When C16H6O10Ti2 in I4122 (at 300 K) is calculated with r2SCAN+rVV10, the κph is 1.1 W m⁻¹ K⁻¹, the lattice thermal conductivity without isotope scattering is 1.1 W m⁻¹ K⁻¹ and the constant-volume heat capacity is 0.93 MJ/(m³ K).
We ran r2SCAN on CoB in Pnma (at 600 kelvin) and found that its κph is 15 W m⁻¹ K⁻¹, its lattice thermal conductivity without isotope scattering is 15 W m⁻¹ K⁻¹, its lattice thermal conductivity including grain-boundary scattering (100 nm grains) is 11 W m⁻¹ K⁻¹, its thermal diffusivity α (lattice only) is 3.0 mm²/s, its constant-volume heat capacity is 4.98 MJ/(m³ K) and its anharmonic phonon linewidth as a percentage of phonon frequency (weighted by heat capacity) is 1.9.
When Mg4MnTe5 in I-4 (at 300 kelvin) is calculated with r2SCAN+rVV10, the κph ∥ a is 11 W m⁻¹ K⁻¹, the κL,b is 11 W m⁻¹ K⁻¹ and the c-axis phonon thermal conductivity kph is 11 W m⁻¹ K⁻¹.
When RhTeCl in C2/m (at 300 kelvin) is calculated with r2SCAN+rVV10, the κph ∥ a is 3.1 W m⁻¹ K⁻¹, the κL,b is 16 W m⁻¹ K⁻¹ and the c-axis phonon thermal conductivity kph is 9.8 W m⁻¹ K⁻¹.
We ran r2SCAN on alpha-GaO(OH) (at 600 kelvin) and found that its κph is 5.6 W m⁻¹ K⁻¹, its lattice thermal conductivity without isotope scattering is 5.6 W m⁻¹ K⁻¹, its lattice thermal conductivity including grain-boundary scattering (100 nm grains) is 4.5 W m⁻¹ K⁻¹, its thermal diffusivity α (lattice only) is 1.4 mm²/s, its constant-volume heat capacity is 4.02 MJ/(m³ K) and its anharmonic phonon linewidth as a percentage of phonon frequency (weighted by heat capacity) is 4.7.
We ran r2SCAN+rVV10 on Ra2H2Te in I4/mmm (at 300 K) and found that its κph is 2.6 W m⁻¹ K⁻¹, its lattice thermal conductivity without isotope scattering is 2.6 W m⁻¹ K⁻¹, its lattice thermal conductivity including grain-boundary scattering (100 nm grains) is 1.9 W m⁻¹ K⁻¹, its thermal diffusivity α (lattice only) is 2.4 mm²/s, its constant-volume heat capacity is 1.07 MJ/(m³ K) and its anharmonic phonon linewidth as a percentage of phonon frequency (weighted by heat capacity) is 2.6.
When CeMnAsO in P4/nmm (at 600 kelvin) is calculated with r2SCAN, the κph ∥ a is 5.0 W m⁻¹ K⁻¹, the κL,b is 5.0 W m⁻¹ K⁻¹ and the c-axis phonon thermal conductivity kph is 1.8 W m⁻¹ K⁻¹.
We ran r2SCAN on Ca2Pt3O8 in R-3m (at 600 K) and found that its κph is 12 W m⁻¹ K⁻¹, its lattice thermal conductivity without isotope scattering is 12 W m⁻¹ K⁻¹, its lattice thermal conductivity including grain-boundary scattering (100 nm grains) is 7.3 W m⁻¹ K⁻¹, its thermal diffusivity α (lattice only) is 4.1 mm²/s, its constant-volume heat capacity is 2.89 MJ/(m³ K) and its anharmonic phonon linewidth as a percentage of phonon frequency (weighted by heat capacity) is 1.5.
When Ba4ZrAs4 in P42/nmc (at 600 kelvin) is calculated with r2SCAN+rVV10, the κph is 0.72 W m⁻¹ K⁻¹, the lattice thermal conductivity without isotope scattering is 0.72 W m⁻¹ K⁻¹, the lattice thermal conductivity including grain-boundary scattering (100 nm grains) is 0.60 W m⁻¹ K⁻¹, the thermal diffusivity α (lattice only) is 0.62 mm²/s, the constant-volume heat capacity is 1.17 MJ/(m³ K) and the anharmonic phonon linewidth as a percentage of phonon frequency (weighted by heat capacity) is 4.8.
When Ti5Al2C3 MAX phase (at 600 kelvin) is calculated with r2SCAN (remark: metallic, and in good metals electrons carry most of the heat; by r2SCAN, their part is 46 W/(m K) at 300 K; the lattice part leaves out scattering by electrons, so may be too high), the κph ∥ a is 15 W m⁻¹ K⁻¹, the κL,b is 15 W m⁻¹ K⁻¹ and the c-axis phonon thermal conductivity kph is 5.9 W m⁻¹ K⁻¹.
We ran r2SCAN on BaCaFeN2 in C2/m (at 600 kelvin) and found that its κph is 3.0 W m⁻¹ K⁻¹, its lattice thermal conductivity without isotope scattering is 3.0 W m⁻¹ K⁻¹, its lattice thermal conductivity including grain-boundary scattering (100 nm grains) is 2.0 W m⁻¹ K⁻¹, its thermal diffusivity α (lattice only) is 1.5 mm²/s, its constant-volume heat capacity is 2.01 MJ/(m³ K) and its anharmonic phonon linewidth as a percentage of phonon frequency (weighted by heat capacity) is 4.5.
We ran r2SCAN+U on double perovskite Ca2CrSbO6 (at 300 kelvin) and found that its κph is 8.2 W m⁻¹ K⁻¹, its lattice thermal conductivity without isotope scattering is 8.2 W m⁻¹ K⁻¹, its lattice thermal conductivity including grain-boundary scattering (100 nm grains) is 5.3 W m⁻¹ K⁻¹, its thermal diffusivity α (lattice only) is 2.9 mm²/s, its constant-volume heat capacity is 2.77 MJ/(m³ K) and its anharmonic phonon linewidth as a percentage of phonon frequency (weighted by heat capacity) is 1.5.
When Ba4Ti3O10 in Fmm2 (at 300 kelvin) is calculated with r2SCAN, the κph is 3.5 W m⁻¹ K⁻¹, the lattice thermal conductivity without isotope scattering is 3.5 W m⁻¹ K⁻¹, the lattice thermal conductivity including grain-boundary scattering (100 nm grains) is 2.5 W m⁻¹ K⁻¹, the thermal diffusivity α (lattice only) is 1.4 mm²/s, the constant-volume heat capacity is 2.43 MJ/(m³ K) and the anharmonic phonon linewidth as a percentage of phonon frequency (weighted by heat capacity) is 4.2.
We ran r2SCAN on CuMoO4-III (at 300 kelvin) and found that its κph is 6.5 W m⁻¹ K⁻¹, its lattice thermal conductivity without isotope scattering is 6.6 W m⁻¹ K⁻¹, its lattice thermal conductivity including grain-boundary scattering (100 nm grains) is 4.6 W m⁻¹ K⁻¹, its thermal diffusivity α (lattice only) is 2.4 mm²/s, its constant-volume heat capacity is 2.77 MJ/(m³ K) and its anharmonic phonon linewidth as a percentage of phonon frequency (weighted by heat capacity) is 2.0.
When Ag2MgSnS4 in I-4 (at 300 kelvin) is calculated with r2SCAN, the κph is 0.74 W m⁻¹ K⁻¹, the lattice thermal conductivity without isotope scattering is 0.74 W m⁻¹ K⁻¹, the lattice thermal conductivity including grain-boundary scattering (100 nm grains) is 0.58 W m⁻¹ K⁻¹, the thermal diffusivity α (lattice only) is 0.46 mm²/s, the constant-volume heat capacity is 1.59 MJ/(m³ K) and the anharmonic phonon linewidth as a percentage of phonon frequency (weighted by heat capacity) is 4.9.
When Gd2Ti4O11 in C2/c (at 300 kelvin) is calculated with r2SCAN, the κph ∥ a is 2.4 W m⁻¹ K⁻¹, the κL,b is 3.6 W m⁻¹ K⁻¹ and the c-axis phonon thermal conductivity kph is 3.0 W m⁻¹ K⁻¹.
We ran r2SCAN on ZnPtTeO6 in P-31c (at 300 K) and found that its κph ∥ a is 12 W m⁻¹ K⁻¹, its κL,b is 12 W m⁻¹ K⁻¹ and its c-axis phonon thermal conductivity kph is 5.3 W m⁻¹ K⁻¹.
When Ca2LaRuO6 in P-1 (at 300 K) is calculated with r2SCAN, the κph is 2.7 W m⁻¹ K⁻¹, the lattice thermal conductivity without isotope scattering is 2.7 W m⁻¹ K⁻¹, the lattice thermal conductivity including grain-boundary scattering (100 nm grains) is 2.0 W m⁻¹ K⁻¹, the thermal diffusivity α (lattice only) is 1.1 mm²/s, the constant-volume heat capacity is 2.51 MJ/(m³ K) and the anharmonic phonon linewidth as a percentage of phonon frequency (weighted by heat capacity) is 3.2.
When Ta2Pd3S8 in Pbam (at 600 kelvin) is calculated with r2SCAN, the κph is 6.9 W m⁻¹ K⁻¹, the lattice thermal conductivity without isotope scattering is 7.0 W m⁻¹ K⁻¹, the lattice thermal conductivity including grain-boundary scattering (100 nm grains) is 4.5 W m⁻¹ K⁻¹, the thermal diffusivity α (lattice only) is 3.6 mm²/s, the constant-volume heat capacity is 1.92 MJ/(m³ K) and the anharmonic phonon linewidth as a percentage of phonon frequency (weighted by heat capacity) is 1.5.
When VW3Se8 in P-6m2 (at 300 kelvin) is calculated with r2SCAN+rVV10, the κph ∥ a is 49 W m⁻¹ K⁻¹, the κL,b is 49 W m⁻¹ K⁻¹ and the c-axis phonon thermal conductivity kph is 0.89 W m⁻¹ K⁻¹.
When Pr2O2Te in I4/mmm (at 600 kelvin) is calculated with r2SCAN, the κph ∥ a is 4.3 W m⁻¹ K⁻¹, the κL,b is 4.3 W m⁻¹ K⁻¹ and the c-axis phonon thermal conductivity kph is 1.6 W m⁻¹ K⁻¹.
When VO(AsO4) in P21/c (at 600 K) is calculated with r2SCAN+rVV10, the κph ∥ a is 4.8 W m⁻¹ K⁻¹, the κL,b is 1.4 W m⁻¹ K⁻¹ and the c-axis phonon thermal conductivity kph is 4.7 W m⁻¹ K⁻¹.
When SrGeSeO6 in P312 (at 300 kelvin) is calculated with r2SCAN, the κph is 11 W m⁻¹ K⁻¹, the lattice thermal conductivity without isotope scattering is 11 W m⁻¹ K⁻¹, the lattice thermal conductivity including grain-boundary scattering (100 nm grains) is 7.5 W m⁻¹ K⁻¹, the thermal diffusivity α (lattice only) is 4.7 mm²/s, the constant-volume heat capacity is 2.34 MJ/(m³ K) and the anharmonic phonon linewidth as a percentage of phonon frequency (weighted by heat capacity) is 1.1.
We ran r2SCAN on SrZn(SO4)2 in R-3 (at 300 kelvin) and found that its κph ∥ a is 2.0 W m⁻¹ K⁻¹, its κL,b is 2.0 W m⁻¹ K⁻¹ and its c-axis phonon thermal conductivity kph is 1.6 W m⁻¹ K⁻¹.
When MgZnTe2 in R3m (at 300 K) is calculated with r2SCAN+rVV10, the κph ∥ a is 9.9 W m⁻¹ K⁻¹, the κL,b is 9.9 W m⁻¹ K⁻¹ and the c-axis phonon thermal conductivity kph is 9.0 W m⁻¹ K⁻¹.
We ran r2SCAN+rVV10 on SrCaZnBi2 in Cmc21 (at 600 K) and found that its κph is 0.70 W m⁻¹ K⁻¹, its lattice thermal conductivity without isotope scattering is 0.70 W m⁻¹ K⁻¹, its lattice thermal conductivity including grain-boundary scattering (100 nm grains) is 0.59 W m⁻¹ K⁻¹, its thermal diffusivity α (lattice only) is 0.52 mm²/s, its constant-volume heat capacity is 1.34 MJ/(m³ K) and its anharmonic phonon linewidth as a percentage of phonon frequency (weighted by heat capacity) is 5.5.
When SrCaPb in Pnma (at 600 K) is calculated with r2SCAN, the κph ∥ a is 0.66 W m⁻¹ K⁻¹, the κL,b is 0.75 W m⁻¹ K⁻¹ and the c-axis phonon thermal conductivity kph is 0.66 W m⁻¹ K⁻¹.
When Al2SiO5 in Pnnm (at 300 K) is calculated with r2SCAN, the κph ∥ a is 8.0 W m⁻¹ K⁻¹, the κL,b is 13 W m⁻¹ K⁻¹ and the c-axis phonon thermal conductivity kph is 13 W m⁻¹ K⁻¹. Experiment gives Al2SiO5 (Pnnm) a thermal conductivity of 11 W/(m K) (andalusite, 273 K) and a thermal conductivity of 7.58 W/(m K) (andalusite, 293 K).
We ran r2SCAN on YbBi2O4Cl in P4/mmm (at 300 kelvin) and found that its κph is 7.2 W m⁻¹ K⁻¹, its lattice thermal conductivity without isotope scattering is 7.2 W m⁻¹ K⁻¹, its lattice thermal conductivity including grain-boundary scattering (100 nm grains) is 5.3 W m⁻¹ K⁻¹, its thermal diffusivity α (lattice only) is 3.3 mm²/s, its constant-volume heat capacity is 2.15 MJ/(m³ K) and its anharmonic phonon linewidth as a percentage of phonon frequency (weighted by heat capacity) is 2.5.
When CaLaGaO4 in Pnma (at 300 kelvin) is calculated with r2SCAN, the κph ∥ a is 5.0 W m⁻¹ K⁻¹, the κL,b is 8.1 W m⁻¹ K⁻¹ and the c-axis phonon thermal conductivity kph is 6.8 W m⁻¹ K⁻¹.
When Nd4Si3S12 in R3c (at 600 K) is calculated with r2SCAN, the κph is 0.44 W m⁻¹ K⁻¹, the lattice thermal conductivity without isotope scattering is 0.44 W m⁻¹ K⁻¹, the lattice thermal conductivity including grain-boundary scattering (100 nm grains) is 0.43 W m⁻¹ K⁻¹, the thermal diffusivity α (lattice only) is 0.24 mm²/s, the constant-volume heat capacity is 1.79 MJ/(m³ K) and the anharmonic phonon linewidth as a percentage of phonon frequency (weighted by heat capacity) is 7.5.
When stannite-type Cu2CoSnS4 (at 300 kelvin) is calculated with r2SCAN, the κph is 10 W m⁻¹ K⁻¹, the lattice thermal conductivity without isotope scattering is 10 W m⁻¹ K⁻¹, the lattice thermal conductivity including grain-boundary scattering (100 nm grains) is 4.3 W m⁻¹ K⁻¹, the thermal diffusivity α (lattice only) is 5.3 mm²/s, the constant-volume heat capacity is 1.94 MJ/(m³ K) and the anharmonic phonon linewidth as a percentage of phonon frequency (weighted by heat capacity) is 1.7. Measurements on it find a thermal conductivity of 4.2 W/(m K) (polycrystal, 97% dense, 298 K, laser flash with Dulong-Petit heat capacity).